When Ti3Ni4 (R-3) is calculated with DFT (r2SCAN), the 3d-projected electron count per Ti site in the occupied bands is 2.9, the normalized first moment of the occupied Ti 3d projected density of states about EF is -2.38 eV, the 3d-projected electron count per Ni site in the occupied bands is 8.8 and the normalized first moment of the occupied Ni 3d projected density of states about EF is -2.46 eV.

We ran OFR2 on Ti3Ag (P4/nmm) and found that its DOS within ~0.4 eV of EF is 1.158 states/eV per atom.

We ran r2SCAN+SOC on Sr2PdUO6 (C2/m, #12) and found that its spin splitting of the valence band is 0.00 meV, its valence-band spin-splitting coefficient α is 0.00 eV Å, its conduction-band spin splitting Δc is 0.00 meV and its k-linear conduction-band spin-splitting coefficient is 0.00 eV Å.

We ran DFT (PBEsol) on the (11-20) surface of germanium monosulfide (GeS) (R3m, #160) (film thickness 5.6 Å) and found that its surface ionisation energy is 4.71 eV. Measurements on GeS (orthorhombic (GeS-type, Pnma)) find a surface ionisation energy of 5.7 eV (photoemission).

We ran DFT (r2SCAN) on Ce2Ni5Zn2 (R-3m, #166) and found that its partial DOS of Ce 5d states at EF per eV and Ce atom is 0.69, its partial DOS of Ce 4f states at EF per eV and Ce atom is 2.39, its partial DOS of Ni 3d states at EF per eV and Ni atom is 0.46 and its partial DOS of Zn 3d states at EF per eV and Zn atom is 0.018.

We ran HSE06+SOC on electrons in ordered ZnSiAs0.5P1.5 (C2, #5) and found that its S (900 K, doping 1e+18 cm⁻³) is -630 μV K⁻¹, its S (900 K, doping 1e+19 cm⁻³) is -433 μV K⁻¹, its S (900 K, doping 1e+20 cm⁻³) is -242 μV K⁻¹ and its S (900 K, doping 1e+21 cm⁻³) is -97 μV K⁻¹.

We ran a learned potential, harmonic, on a structure that the potential relaxed and DFT didn't on Na3Li3Fe3P4O16 (I2_13, #199) and found that its lowest zone-center optical phonon frequency (MLIP, imaginary shown as negative) is 67 cm⁻¹, its ω_max(Γ) (MLIP, no LO-TO splitting) is 1156 cm⁻¹, its MLIP-predicted frequency of the softest cell-doubling mode (negative for an unstable mode) is 51 cm⁻¹, its largest imaginary phonon frequency from a machine-learning potential (given as negative, 0 if none) is 0 cm⁻¹, its phonon ω_max (MLIP) is 1156 cm⁻¹ and its average phonon frequency from a machine-learning interatomic potential is 439 cm⁻¹.

When potassium hexafluorotantalate (KTaF6) (R-3m, #166) is calculated with DFT (PBEsol) (remark: doubtful: two programs disagree under PBEsol), the lowest zone-center optical phonon frequency (negative if imaginary) is -27.01 cm⁻¹.

We ran PBEsol+DMFT on TiTa2V3C3 (P3m1, #156) and found that its max. long-lived d moment (PM state) is 0.201 μ_B and its largest instantaneous d-shell moment m_inst is 1.809 μ_B.

We ran DFT (r2SCAN) on AuTaF6 (R-3, #148) and found that its shortest Ta–F bond length is 1.91 angstrom and its shortest Au–F bond length is 2.49 angstrom.

We ran r2SCAN+rVV10 on Al(111) on top of NaF(110) and found that its interlayer distance at the interface is 2.39 angstrom.

We ran AM05 on a neutral silicon-site vacancy (V_{Si}) (site 5 of 6) in Si11C (P-4m2, #115) (48-atom host supercell) and found that its DOS within ~0.4 eV of EF is 0.137 states/eV per atom.

When CeSmO2Cl2 (P4mm, #99) is calculated with r2SCAN+U, the total magnetic moment without the Sm 4f contribution is 1 μB per formula unit and the μ0M excluding Sm 4f moments is 0.11 T.

When C2H6ClCuN7 (P2_1/c, #14) is calculated with r2SCAN+rVV10, the effective mass of electrons at an angle of 22° to [101] is 21 m₀ and the effective mass of electrons along the crystallographic b axis is 30 m₀.

When ZrWO4 (I4_1/amd, #141) (temp. 300 K) is calculated with r2SCAN+U, the heat-carrier mean free path (median) is 30 nm, the median vg (heat carriers) is 4.2 km s⁻¹ and the median heat-carrier lifetime is 8.1 ps.

We ran DFT (r2SCAN) on Ba2MgAu6Si (R-3m, #166) and found that its ε″ (interband, 3 eV) is 7.2 and its ε″ (interband, 5 eV) is 4.9.

When Ca4In2N (I4_1/amd, #141) is calculated with DFT (r2SCAN), the unscreened free-electron (Drude) plasma energy is 2.58 eV, the minimum unscreened plasma energy over polarizations is 1.49 eV, the position of the lowest plasmon resonance is 10.49 eV, the fraction of incident sunlight absorbed by an opaque specimen is 55 %, the T_vis of a 10 nm film is 30 % and the width of the hyperbolic region is 0.17 eV.

We ran DFT (r2SCAN) on tristrontium tungstate (Sr3WO6) (C2/m, #12) and found that its calculated density is 6.063 g/cm^3, its mean nearest-neighbour distance is 2.094 angstrom, its lattice constant a is 10.10 angstrom, its b-axis lattice constant is 5.902 angstrom, its lattice constant c is 5.985 angstrom and its lattice parameter β (conventional cell) is 123.6 degrees.

When Ta3Nb4Pd (Pmmm, #47) is calculated with DFT (r2SCAN), the reflectivity (450 nm) is 53 %, the reflectivity (550 nm) is 62 %, the reflectivity (633 nm) is 63 % and the reflectivity (650 nm) is 64 %.

When NbWCu2Al4 (C222, #21) (C222 ordering) is calculated with HSE12s, the DOS within ~0.4 eV of EF is 0.427 states/eV per atom.

We ran DFT (r2SCAN) on RhSn2 (Cmce, #64) and found that its elastic tensor component C11 is 183 GPa, its elastic tensor component C12 is 76.6 GPa, its elastic tensor component C13 is 76.1 GPa, its elastic tensor component C22 is 195 GPa, its elastic tensor component C23 is 82.9 GPa and its elastic tensor component C33 is 193 GPa.

When Nb2Rh2InSb (I-42d, #122) is calculated with DFT (r2SCAN), the bulk modulus K is 167 GPa.

When BaAl4Se7 (Pc, #7) is calculated with r2SCAN+rVV10, the electron effective mass for density of states calculations is 0.57 m₀, the effective density of states in the conduction band at 300 K is 1.1e+19 per cm³, the energy separation between the two lowest conduction bands is 0.09 eV, the hole effective mass is 2.3 m₀, the effective hole mass for density of states calculations is 2.4 m₀ and the valence band effective density of states Nv at 300 K is 9.1e+19 per cm³.

We ran DFT (PBEsol) on Na2AuBr (Fm-3m, #225) (remark: doubtful) and found that its total (electronic + ionic) dielectric constant is 14.9.

When Zr4CoNiAs2 (Pm) is calculated with DFT (r2SCAN), the total magnetic moment per atom is 0.00 μB/atom.

When Ca6Sb3O2 (I4/mmm) is calculated with r2SCAN+rVV10, the elastic tensor component C11 is 73.6 GPa, the elastic tensor component C12 is 54.6 GPa, the elastic tensor component C13 is 32.9 GPa, the elastic tensor component C33 is 93.7 GPa, the elastic tensor component C44 is 23.5 GPa and the elastic tensor component C66 is 48.6 GPa.

We ran DFT (r2SCAN) on Sr2GaNbO6 (I4/m, #87) and found that its electron effective mass for density of states calculations is 5.6 m₀, its effective density of states in the conduction band at 300 K is 3.3e+20 per cm³, its energy separation between the two lowest conduction bands is 0.00 eV, its hole effective mass is 1.9 m₀, its effective hole mass for density of states calculations is 6.6 m₀ and its valence band effective density of states Nv at 300 K is 4.2e+20 per cm³.

We ran HSE06+SOC on electrons in BaGa2B2O7 (Cmcm, #63) and found that its (S²σ/τ)_max at T = 300 K is 2.8 ×10¹⁰ W/(m K² s), its (S²σ/τ)_max at T = 600 K is 7.6 ×10¹⁰ W/(m K² s) and its (S²σ/τ)_max at T = 900 K is 14 ×10¹⁰ W/(m K² s).

When Zn5HgSe3Te3 (P3m1, #156) (shear strain of +6.75% between the [11-20] and [1-100] directions) is calculated with GLLB-SC, the theoretical bandgap energy is 0.46 eV.

We ran DFT (r2SCAN) on CaYMg17 (R3m, #160) and found that its Vzz(Ca) is 0.33 ×10²¹ V/m², its asymmetry parameter η of the Ca EFG tensor is 0.00, its magnitude of CQ(Ca) is 0.330 MHz, its highest NQR transition frequency for Ca is 0.071 MHz, its Vzz(Y) is 0.91 ×10²¹ V/m² and its asymmetry parameter η of the Y EFG tensor is 0.00.

We ran r2SCAN with HSE06 band edges on Zn on Sn's site in BaZn3Sn4O12 (Im-3) (in the growth that favours it most) and found that its defect formation energy at the valence band maximum (q = -2) is 5.84 eV.

When interstitial As in 2H-WSe2 (P63/mmc) is calculated with hybrid DFT (HSE06), the charge-state transition level (+2/0) referenced to the VBM is 0.11 eV, the charge-state transition level (+2/0) under the CBM is 1.41 eV and the charge-state transition level (0/-1) referenced to the VBM is 0.50 eV.